Calculated properties

With GGA-PBEsol, we obtain for zinc-blende BP (F-43m) (-0.5% uniaxial strain along [111]) a lowest optical-branch frequency at the BZ center (negative for an imaginary mode) of 813.6 cm⁻¹, a directionally averaged lattice thermal conductivity κ_L at 300 K of 517.6 W/(m·K), a κ_L perpendicular to c at 300 K of 511.3 W/(m·K), a κ_L along the c axis at 300 K of 530.3 W/(m·K) and an isotropic average of the lattice thermal conductivity tensor at 300 K in the absence of isotopic disorder of 581.1 W/(m·K). Experiment gives unstrained BP (F-43m) a thermal conductivity of 490 W/(m K) and a thermal conductivity of 350 W/(m K) (300 K). Experiment gives unstrained BP (zincblende, F-43m) a thermal conductivity of 4.6 W/(cm K).

Calculations on ordered Hf0.6Zr0.4Se2 (P-3m1) (+0.5% biaxial strain in the (0001) plane) with MACE-MPA-0+D3(BJ) (machine-learned potential) yield a lowest optical-branch frequency at the BZ center (negative for an imaginary mode) of 12.53 cm⁻¹.

With GGA-PBEsol, we obtain for ScInN2 (P4/mmm) (at 3 GPa) a lowest optical-branch frequency at the BZ center (negative for an imaginary mode) of 152.9 cm⁻¹, a directionally averaged lattice thermal conductivity κ_L at 300 K of 19.25 W/(m·K), a κ_L perpendicular to c at 300 K of 20.34 W/(m·K), a κ_L along the c axis at 300 K of 17.08 W/(m·K) and an isotropic average of the lattice thermal conductivity tensor at 300 K in the absence of isotopic disorder of 19.27 W/(m·K).

With r²SCAN, we obtain for PtCuAl (P3m1) a lowest optical-branch frequency at the BZ center (negative for an imaginary mode) of 84.26 cm⁻¹, a ρ_ph(300 K) in the ab plane of 9.425 micro-ohm cm, a ρ_ph(300 K) along c of 7.619 micro-ohm cm, an electron-phonon coupling parameter of 0.389 and an electron mean free path (EMFP) at 300 K of 10.09 nm.

Calculations on Ca2PI (R-3m) (-0.8% biaxial strain in the (11-20) plane) with GGA-PBEsol yield a lowest optical-branch frequency at the BZ center (negative for an imaginary mode) of 72.65 cm⁻¹, a directionally averaged lattice thermal conductivity κ_L at 300 K of 2.649 W/(m·K), a κ_L perpendicular to c at 300 K of 3.048 W/(m·K), a κ_L along the c axis at 300 K of 1.851 W/(m·K) and an isotropic average of the lattice thermal conductivity tensor at 300 K in the absence of isotopic disorder of 2.659 W/(m·K).

Calculations on rock-salt TaC (Fm-3m) (+0.8% biaxial strain in the (001) plane) with MACE-MPA-0 (machine-learned potential) yield a lowest optical-branch frequency at the BZ center (negative for an imaginary mode) of 419.0 cm⁻¹.

Calculations on HfTiC2 (I41/amd) with GGA-PBEsol yield a lowest optical-branch frequency at the BZ center (negative for an imaginary mode) of 174.2 cm⁻¹, a ρ_ph(300 K) in the ab plane of 18.30 micro-ohm cm, a ρ_ph(300 K) along c of 15.71 micro-ohm cm, an electron-phonon coupling parameter of 0.211 and an electron mean free path (EMFP) at 300 K of 18.08 nm.

Calculations on RuIrCuAl (P4mm) with PET-OMat-S (machine-learned potential) yield a lowest optical-branch frequency at the BZ center (negative for an imaginary mode) of 145.9 cm⁻¹.

Calculations on potassium magnesium trichloride (KMgCl3) (Pm-3m) with GGA-PBEsol yield a lowest optical-branch frequency at the BZ center (negative for an imaginary mode) of 54.91 cm⁻¹.

Calculations on LaPb3 (Pm-3m) with PBE+D3(BJ) yield a lowest optical-branch frequency at the BZ center (negative for an imaginary mode) of 58.28 cm⁻¹.

With SevenNet-l3i5 (machine-learned potential), we obtain for PbNbO3 (Pm-3m) a lowest optical-branch frequency at the BZ center (negative for an imaginary mode) of 45.10 cm⁻¹.

Calculations on TiRhAl2 (P3m1) with r²SCAN yield a lowest optical-branch frequency at the BZ center (negative for an imaginary mode) of 92.02 cm⁻¹.

With EAM (force field), we obtain for hexagonal close-packed metallic silver (at 3 GPa) a lowest optical-branch frequency at the BZ center (negative for an imaginary mode) of 82.57 cm⁻¹.

Calculations on hexagonal Li3P (P63/mmc) with PET-OMat-S (machine-learned potential) yield a lowest optical-branch frequency at the BZ center (negative for an imaginary mode) of 126.1 cm⁻¹.

Calculations on CoPtNi2Al4 (I4/mmm) with EAM (force field) yield a lowest optical-branch frequency at the BZ center (negative for an imaginary mode) of -88.52 cm⁻¹.

Calculations on LaZn (Pm-3m) (-1.5% biaxial strain in the (110) plane) with PET-OMat-S (machine-learned potential) yield a lowest optical-branch frequency at the BZ center (negative for an imaginary mode) of 109.5 cm⁻¹.